DFT results

With r2SCAN+rVV10, we obtain for orthorhombic barium silver cadmium antimonide Ba9AgCd4Sb9 [Pmc2_1, No. 26] an average volume per atom of 36 Å^3/atom. With HSE06, we obtain for Si vacancy in CdSiAsP [Cc] (remark: further charges may be stable) a transition level (2-/4-) above Ev of 1.53 eV and a transition level (2-/4-) below Ec of 0.29 eV. Calculations on a vacant Mg site (Va(Mg)) in monoclinic magnesium zinc selenide MgZnSe2 [Cm, No. 8] (at (0, 0, 0) on Wyckoff site 2a, growth optimized to form this defect) with r2SCAN+rVV10 with HSE06 band edges yield a formation energy in the +4 charge state with the Fermi level at the valence band maximum of 2.07 eV, a formation energy in the +3 charge state with the Fermi level at the valence band maximum of 1.35 eV, a formation energy in the +2 charge state with the Fermi level at the valence band maximum of 1.26 eV, a formation energy in the 0 charge state with the Fermi level at the valence band maximum of 2.66 eV, a formation energy in the -1 charge state with the Fermi level at the valence band maximum of 2.93 eV and a formation energy in the -2 charge state with the Fermi level at the valence band maximum of 4.53 eV. With r2SCAN+U, we obtain for monoclinic NiP2O7 [P2_1, No. 4] an ε∞ of 6.71, an ionic contribution to the dielectric constant of 3.65, a refraction index of 2.59, a birefringence Δn of 0.711, a normal-incidence reflectance below the band gap of 0.196 and an electronic part of the polarisability (αel) of 17.7 Å³ per formula unit. With PBEsol, we obtain for tetragonal ScPd2Zn intermetallic [P4/mmm, No. 123] a minimum optical phonon frequency ω_min at the Γ point (imaginary modes negative) of 118.7 1/cm, a phonon-limited basal-plane resistivity at 300 K of 27.90 μΩ·cm, a phonon contribution to the c-axis resistivity at 300 K of 9.141 μΩ·cm, a total EPC strength λ of 0.291 and an electron mean free path at 300 K of 7.744 nm. Calculations on tetragonal W4Rh intermetallic [I4/m, No. 87] with r²SCAN yield a density of electronic states g(E) within roughly 0.2 eV on either side of the Fermi level of 0.989 states/eV per atom, a ħω_p (directional average) of 5.127 eV, a Drude plasma frequency for light polarized in the basal plane of 4.964 eV, an unscreened plasma frequency along c of 5.440 eV, a product of resistivity and electron mean free path, averaged over directions of 8.281 10⁻¹⁶ Ω m² and an in-plane ρλ product of 8.884 10⁻¹⁶ Ω m². With r2SCAN+rVV10 with HSE06 band edges, we obtain for F-43m ZnTe(110) on Pnma SrGd2O4(001) (remark: 4f levels left out) a valence-band offset (ZnTe minus SrGd2O4) of 1.82 eV and a conduction-band offset (ZnTe minus SrGd2O4) of -1.24 eV. Calculations on monoclinic potassium silver cadmium sulfide KAgCdS2 [P2/c, No. 13] with HSE06 yield a calculated minimum direct energy gap of 3.366 eV. In the lab, KAgCdS2 (alloy, P-3m1) shows a band gap of 1.92 eV (diffuse reflectance).